Calculated properties

With HSE06, we obtain for K2AgMgBr5 (Cmc2_1, #36) a theoretical least direct gap of 4.14 eV and a theoretical band gap with spin-orbit coupling of 4.11 eV.
Calculations on Na4Sn2Si3O12 (R-3c, #167) with r2SCAN yield a theoretical least direct gap of 4.11 eV and a theoretical band gap with spin-orbit coupling of 4.11 eV.
Calculations on AgAlSiTe4 (I-4, #82) with HSE06 yield a theoretical least direct gap of 2.42 eV and a theoretical band gap with spin-orbit coupling of 1.64 eV.
Calculations on silver gallium oxide (Pna2_1, #33) with HSE06 yield a theoretical least direct gap of 1.94 eV and a theoretical band gap with spin-orbit coupling of 1.78 eV. Experiment gives AgGaO2 (Pna21) a band gap of 2.2 eV (powder) and a band gap of 2.18 eV (β, cristobalite structure).
With r2SCAN, we obtain for SrLa3MgAlO8 (Amm2, #38) a theoretical least direct gap of 3.29 eV.
With HSE06, we obtain for Rb2Li14Sn3O14 (Immm, #71) a theoretical least direct gap of 5.14 eV, a theoretical band gap with spin-orbit coupling of 5.14 eV and a theoretical least direct gap with spin-orbit coupling of 5.14 eV.
With HSE06, we obtain for copper aluminum disulfide (Pmc2_1, #26) a theoretical least direct gap of 2.94 eV. When CuAlS2 (chalcopyrite, I-42d) is measured, the band gap is 3.5 eV (298 K).
With r2SCAN+rVV10, we obtain for Tb3YS6 (R-3, #148) (remark: 4f levels left out) a theoretical least direct gap of 2.97 eV.
Calculations on silver dithionate (P321, #150) with r2SCAN+rVV10 yield a theoretical least direct gap of 3.08 eV.
With r2SCAN, we obtain for TlNpMoO6 (P-31c, #163) a theoretical least direct gap of 0.89 eV and a theoretical band gap with spin-orbit coupling of 0.73 eV.
With HSE06, we obtain for LaAsO3 (R-3m, #166) a theoretical least direct gap of 5.38 eV and a theoretical band gap with spin-orbit coupling of 5.28 eV.
Calculations on nickel orthoborate kotoite with HSE06+D3 (remark: D3 may have made this false) yield a theoretical least direct gap of 5.03 eV.